Computed values

[r2SCAN] DyCoSn2 (P-1): isochoric heat capacity (50 K) = 42.8 J/(mol K), isochoric heat capacity (100 K) = 74.8 J/(mol K), isochoric heat capacity (200 K) = 92.0 J/(mol K), isochoric heat capacity (298 K) = 96.0 J/(mol K), isochoric heat capacity (600 K) = 98.8 J/(mol K), isochoric heat capacity (1000 K) = 99.6 J/(mol K)
[r2SCAN+U+rVV10] Cr₂O₅ (dichromium pentoxide) (No. 59): isochoric heat capacity (50 K) = 18.2 J/(mol K), isochoric heat capacity (100 K) = 47.6 J/(mol K), isochoric heat capacity (200 K) = 93.8 J/(mol K), isochoric heat capacity (298 K) = 120.4 J/(mol K), isochoric heat capacity (600 K) = 154.7 J/(mol K), isochoric heat capacity (1000 K) = 166.6 J/(mol K)
[r2SCAN+rVV10] InCs₂SbI₆ (No. 148): energy above hull = 65 meV/atom, cohesive energy = 2.56 eV/atom, states at Fermi level = 0.004 per eV per atom, unenhanced Sommerfeld coefficient = 0.09 mJ/(mol K²), density = 4.57 g/cm³, formation energy with spin-orbit coupling = -0.979 eV/atom
[r2SCAN] Ni₇Sc₄Ge₆ (No. 229): energy above hull = 26 meV/atom, cohesive energy = 4.90 eV/atom, states at Fermi level = 0.67 per eV per atom, unenhanced Sommerfeld coefficient = 26.9 mJ/(mol K²), density = 7.00 g/cm³
[PBEsol+DMFT at 600 K with a fixed double counting] Fe₃Mn₃Cr₂Ti₃Zr (No. 156), double counting: fixed, bands: pbesol, kelvin: 600: magnetic ions' share of the states at the poorer edge of the gap by DMFT, taken as 0 if there is no gap or a wide band sets it = 0.00 %, electronic heat capacity coefficient by DMFT = 71 mJ/(mol K²)
[r2SCAN] Co₃V₄Zr₂C₃ (No. 15): energy above hull = 28 meV/atom, cohesive energy = 6.09 eV/atom, states at Fermi level = 0.42 per eV per atom, unenhanced Sommerfeld coefficient = 11.9 mJ/(mol K²), density = 6.90 g/cm³
[r2SCAN] Al₁₀Ge₂O₁₉ (No. 36): vibrational entropy (50 K) = 12 J/(mol K), vibrational entropy (100 K) = 68 J/(mol K), vibrational entropy (200 K) = 236 J/(mol K), vibrational entropy (298 K) = 406 J/(mol K), vibrational entropy (600 K) = 825 J/(mol K), vibrational entropy (1000 K) = 1187 J/(mol K)
[r2SCAN] SnAu (No. 62): vibrational entropy (50 K) = 23.6 J/(mol K), vibrational entropy (100 K) = 50.6 J/(mol K), vibrational entropy (200 K) = 82.8 J/(mol K), vibrational entropy (298 K) = 102.4 J/(mol K), vibrational entropy (600 K) = 137.0 J/(mol K), vibrational entropy (1000 K) = 162.4 J/(mol K) [lab value: SnAu (P63/mmc): standard entropy = 23.22 cal/(mol K) (298.15 K)]
[r2SCAN+rVV10] InSbTe₃ (No. 11): vibrational entropy (50 K) = 49.0 J/(mol K), vibrational entropy (100 K) = 112.5 J/(mol K), vibrational entropy (200 K) = 192.0 J/(mol K), vibrational entropy (298 K) = 240.0 J/(mol K), vibrational entropy (600 K) = 326.5 J/(mol K), vibrational entropy (1000 K) = 390.0 J/(mol K)
[r2SCAN] WTa₃B₄ (No. 6): energy above hull = 0.0 meV/atom, cohesive energy = 7.84 eV/atom, states at Fermi level = 0.25 per eV per atom, unenhanced Sommerfeld coefficient = 4.72 mJ/(mol K²), density = 14.54 g/cm³, formation energy with spin-orbit coupling = -0.764 eV/atom
[r2SCAN, quasi-harmonic to first order, at constant pressure, with the electrons' part, if any] ZnO (P42/mnm): heat capacity at constant pressure at 300 K by r2SCAN = 40.2 J/(mol K) [lab value: ZnO (hexagonal, P63mc): heat capacity = 40.2 J/(mol K) (single crystal)]
[r2SCAN, harmonic, at constant volume] Ti₉Si₂C₈ (No. 164): harmonic heat capacity at 298 K by r2SCAN = 334 J/(mol K)
[r2SCAN] Cu₃Mg₂Y (No. 194): energy above hull = 64 meV/atom, cohesive energy = 3.33 eV/atom, states at Fermi level = 0.50 per eV per atom, unenhanced Sommerfeld coefficient = 7.02 mJ/(mol K²), density = 5.17 g/cm³
[r2SCAN+rVV10] La4FeBi2 (I4/mmm): energy above hull = 116 meV/atom, cohesive energy = 4.53 eV/atom, states at Fermi level = 0.68 per eV per atom, unenhanced Sommerfeld coefficient = 11.20 mJ/(mol K²), density = 7.80 g/cm³, formation energy with spin-orbit coupling = -0.665 eV/atom
[first-order quasi-harmonic phonons in HSE06 (with r2SCAN's k-mesh correction)] monoclinic AlNbO4 (C2/m): Reuss bulk modulus at 300 K by HSE06 = 189.6 GPa, mean linear thermal expansion from 300 to 1000 K by HSE06 = 5.0 10⁻⁶/K, mean linear thermal expansion at 300 K by HSE06 = 3.6 10⁻⁶/K, mean Grüneisen parameter at 300 K by HSE06 = 0.83, heat capacity at constant pressure at 300 K by HSE06 = 105.0 J/(mol K), thermal pressure coefficient at 300 K by HSE06 = 2.04 MPa/K [lab value: heat capacity = 98.88 J/(mol K) (polycrystal, 273 K, DSC)]
[r2SCAN] Ti4TaIr5 (P4/mmm): energy above hull = 33 meV/atom, cohesive energy = 7.11 eV/atom, states at Fermi level = 0.75 per eV per atom, unenhanced Sommerfeld coefficient = 17.6 mJ/(mol K²), density = 14.71 g/cm³, formation energy with spin-orbit coupling = -0.874 eV/atom
[PET-OMAD-S (machine-learned potential)] Ba₃Se₂Te (No. 164): entropy at 298.15 K = 288.06 J/(mol K)
[r2SCAN] Ga₂Pd₂Mg (No. 15): energy above hull = 28 meV/atom, cohesive energy = 3.71 eV/atom, states at Fermi level = 0.24 per eV per atom, unenhanced Sommerfeld coefficient = 2.85 mJ/(mol K²), density = 7.81 g/cm³
[r2SCAN] ordered Al₀.₅Ga₁.₅O₃ (No. 8): mean linear thermal expansion coefficient at 300 K = 4.641 10⁻⁶/K, mean Grüneisen parameter at 300 K = 0.917, heat capacity at constant pressure at 300 K = 88.70 J/(mol K), entropy at 298.15 K = 78.80 J/(mol K)
[PBEsol+DMFT] Y3AgPd2Si2Ge (Amm2): electronic heat capacity coefficient γ = 13.257 mJ/(mol K²)
[PBEsol+DMFT] Rh2ZnGe (Fm-3m): electronic heat capacity coefficient γ = 4.108 mJ/(mol K²)
[r2SCAN+rVV10] CaSbTe₂F (No. 129): energy above hull = 77 meV/atom, cohesive energy = 3.84 eV/atom, states at Fermi level = 0.019 per eV per atom, unenhanced Sommerfeld coefficient = 0.20 mJ/(mol K²), density = 5.43 g/cm³, formation energy with spin-orbit coupling = -1.655 eV/atom
[PBEsol+DMFT] Co₂Mn (No. 63): electronic heat capacity coefficient γ = 12.555 mJ/(mol K²)
[r2SCAN] InTl₃Li₆ (No. 11): energy above hull = 18 meV/atom, cohesive energy = 2.09 eV/atom, states at Fermi level = 0.30 per eV per atom, unenhanced Sommerfeld coefficient = 7.0 mJ/(mol K²), density = 6.59 g/cm³, formation energy with spin-orbit coupling = -0.309 eV/atom